First-principles data

1. Ba$_{2}$Ag$_{2}$F$_{7}$ (C2/m): r2SCAN depth of the opposite-spin VBM below the overall VBM 0.25 eV, CBM offset between the two spin channels 3.12 eV
2. Sc$_{3}$Ni$_{4}$Ge$_{2}$Si$_{2}$ (Immm): r2SCAN lightness in the CIE L*a*b* color space 76, a* value -2, CIELAB b* 1, metric chroma C*$_{ab}$ 3
3. neptunium tribromide (P6$_{3}$/m): CHGNet 0.3.0 (machine-learned potential) (remark: doubtful: it relaxed to a cell whose proportions differ from the given one's by over 8%) average volume per atom 32.5 Å^3/atom [measured: volume 29.73 Å³/atom (diffraction)]
4. Zr$_{2}$Ir$_{3}$Pt$_{3}$ (P4mm): r2SCAN mass density 17.62 g/cm^3, energy above the lowest-energy combination of other phases -7 meV per atom, cohesive energy of the solid 7.19 eV per atom, Fermi-level density of states 0.35 per eV per atom
5. Ca$_{3}$Au$_{2}$Al$_{7}$ (R$\bar{3}$m): r2SCAN wavelength of the reflectance dip 450 nm, dip reflectivity R$_{dip}$ 57 %
6. tungsten mononitride (0001)/Ba$_{2}$ZrS$_{4}$ (001): r2SCAN+rVV10 (remark: this method failed a lab check: work of separation) work of separation 2.04 J/m²
7. β-TaNO, -1% biaxial strain parallel to (001): PBEsol lowest optical-branch frequency at the BZ center (negative for an imaginary mode) 133.8 cm^-1, average high-frequency dielectric constant 8.906, orientationally averaged refractive index in the long-wavelength limit 2.984
8. AgAu7Ga2Sn2 (I4/mmm): r2SCAN average QTAIM atomic volume of Ag 15.4 Å³, average QTAIM atomic volume of Au 22.4 Å³, average QTAIM atomic volume of Ga 18.2 Å³, average QTAIM atomic volume of Sn 23.1 Å³
9. CaMg$_{4}$In$_{5}$ (P4/mmm): r2SCAN free-carrier plasma frequency 7.22 eV, √⟨v_F²⟩ 11.4 ×10⁵ m/s, resistivity–mean free path product (ρλ) 11.4 ×10⁻¹⁶ Ω m², ω$_{p}$,min 5.03 eV, maximum plasma frequency 8.09 eV, resistivity × MFP along the best axis 9.41 ×10⁻¹⁶ Ω m²
10. SrCrF$_{6}$ (C2/m): HSE06 high-frequency dielectric constant ε$_{∞}$ 2.54, optical index n 1.60, birefringence magnitude 0.062, reflectance in the transparent region below the gap 0.053, electronic polarizability 8.12 Å³ per formula unit
11. Co$_{2}$GeS$_{4}$ (Fd$\bar{3}$m), at a temperature of 600 K: r2SCAN upper cut-off frequency enclosing 50% of the integrated spectral thermal conductivity κ(ω) 71 cm^-1, upper cut-off frequency enclosing 90% of the integrated spectral thermal conductivity κ(ω) 191 cm^-1
12. CaLaAgFeO$_{6}$ (P1): r2SCAN+U elastic shear modulus 46.6 GPa, E 124 GPa, Poisson's ratio 0.33, mass density 5.85 g/cm^3, bulk modulus under hydrostatic loading 116 GPa, A$_{U}$ 0.94
13. IrCo$_{2}$Ni (P4/mmm), Rh$_{\mathrm{Co}}$, site fraction 1/16: r2SCAN lattice constant a 3.601 Å, unit-cell edge length c 3.685 Å, mean distance between the dopant and its 12 nearest neighbours 2.594 Å, per-atom volume change ΔV/V$_{0}$ 0.801 %
14. 2H-calcium digermanide: r2SCAN Fermi-level density of states 0.093 per eV per atom
15. Ba2OI2 (Ibam), holes: HSE06 + spin-orbit coupling Seebeck coefficient at 900 K and a carrier concentration of 1e+18 cm⁻³ 721 μV/K, Seebeck coefficient at 900 K and a carrier concentration of 1e+19 cm⁻³ 523 μV/K, Seebeck coefficient at 900 K and a carrier concentration of 1e+20 cm⁻³ 329 μV/K, Seebeck coefficient at 900 K and a carrier concentration of 1e+21 cm⁻³ 157 μV/K
16. Cu3Ni2TaO6 (C2/m): r2SCAN+U elastic shear modulus 48 GPa, E 129 GPa